compound	symmetry	case	theory	gap in the paramagnetic DMFT spectral function [eV]	DMFT quasiparticle mass enhancement m*/m_b	linear specific-heat coefficient γ (DMFT, per f.u.) [mJ/(mol K²)]	largest long-lived local moment along one axis in paramagnetic DMFT [μ_B]	maximum instantaneous local moment along a single axis (DMFT) [μ_B]	experiment
perovskite strontium molybdate(IV)	Pm-3m, no. 221	j: 0.25, double counting: following, kelvin: 600	PBEsol+DMFT at 600 K with J = 0.25 eV, paramagnetic	0.0	1.3	6.7	0.3	1.63	SrMoO3 (Imma): Sommerfeld coefficient 7.9 mJ/(mol K²) (roughly, from the heat capacity, on single crystals)
Heusler Ni2TiSn	-	double counting: fixed, kelvin: 600	PBEsol+DMFT at 600 K with a fixed double counting, paramagnetic	0.0	1.3	6.8	0.1	1.62	Ni2TiSn (Heusler, Fm-3m): band gap 0 eV (a metal, no gap), Sommerfeld coefficient 6.88 mJ/(mol K²)
spinel LiTi2O4	Fd-3m	double counting: following, kelvin: 600	PBEsol+DMFT at 600 K, paramagnetic	0.0	1.5	13.1	0.2	1.25	LiTi2O4 (Fd-3m): Sommerfeld coefficient 19.18 mJ/(mol K²) (from 8 to 20 K, from the heat capacity, on a polycrystal)
cubic CoS2 (cobalt disulfide)	Pa-3, no. 205	j: 0.4, double counting: fixed, kelvin: 600	PBEsol+DMFT at 600 K with J = 0.4 eV and a fixed double counting, paramagnetic	0.0	1.9	13.1	0.5	1.37	CoS2 (Pa-3): band gap 0 eV (a metal, no gap), Sommerfeld coefficient 21.6 mJ/(mol K²) (single crystal)
orthorhombic CoTe2	Pnnm	double counting: fixed, kelvin: 600	PBEsol+DMFT at 600 K with a fixed double counting, paramagnetic	0.0	1.7	12.4	0.5	1.43	CoTe2 (Pnnm): band gap 0 eV (a metal, no gap), Sommerfeld coefficient 12.45 mJ/(mol K²) (below 7 K, from the heat capacity, on a single crystal)
CaCu5-type lanthanum pentanickel	P6/mmm, no. 191	double counting: fixed, kelvin: 600	PBEsol+DMFT at 600 K with a fixed double counting, paramagnetic	0.0	1.7	38.3	0.2	1.03	LaNi5 (Haucke compound, P6/mmm): band gap 0 eV (a metal, no gap); LaNi5 (P6/mmm): Sommerfeld coefficient 36.48 mJ/(mol K²) (from data at 1-5 K, heat capacity)
tetragonal Mn2B	I4/mcm	double counting: fixed, kelvin: 600	PBEsol+DMFT at 600 K with a fixed double counting, paramagnetic	0.0	1.8	10.4	0.6	2.10	Mn2B (phase not stated): band gap 0 eV (a metal, no gap), Sommerfeld coefficient 13.761 mJ/(mol K²)
perovskite LaNiO3	R-3c, no. 167	double counting: following, kelvin: 600	PBEsol+DMFT at 600 K with no U on the anions, paramagnetic	0.0	2.2	9.9	0.5	1.33	LaNiO3 (R-3c): band gap 0 eV (a metal, no gap), Sommerfeld coefficient 11.7 mJ/(mol K²) (on a single crystal)
LiFeAs	P4/nmm	double counting: fixed, kelvin: 600	PBEsol+DMFT at 600 K with a fixed double counting, paramagnetic	0.0	2.8	13.1	1.2	2.13	LiFeAs (P4/nmm): Sommerfeld coefficient 9.99 mJ/(mol K²) (above the critical temperature, by relaxation calorimetry, on a single crystal)
δ-titanium hydride	-	double counting: fixed, kelvin: 600	PBEsol+DMFT at 600 K with a fixed double counting, paramagnetic	0.0	1.2	6.3	0.2	1.65	TiH2 (Fm-3m): band gap 0 eV (metallic, no gap); TiH2 (phase not stated): Sommerfeld coefficient 4.5 mJ/(mol K²)
Sr2RhO4	Cmce	double counting: following, kelvin: 600	PBEsol+DMFT at 600 K, paramagnetic	0.0	1.6	21.3	0.5	1.40	Sr2RhO4 (I41/acd): Sommerfeld coefficient 17.71 mJ/(mol K²) (from 1.5 to 7 K, from the heat capacity, on a single crystal)
tetragonal Co2B (dicobalt boride)	I4/mcm, no. 140	double counting: fixed, kelvin: 600	PBEsol+DMFT at 600 K with a fixed double counting, paramagnetic	0.0	1.8	33.6	0.5	1.49	Co2B (I4/mcm): band gap 0 eV (a metal, no gap), Sommerfeld coefficient 13.401 mJ/(mol K²)
YCoGa5	P4/mmm	double counting: fixed, kelvin: 600	PBEsol+DMFT at 600 K with a fixed double counting, paramagnetic	0.0	1.1	4.8	0.1	1.37	YCoGa5 (P4/mmm): band gap 0 eV (a metal, no gap), Sommerfeld coefficient 6.643 mJ/(mol K²) (from the heat capacity, on a single crystal)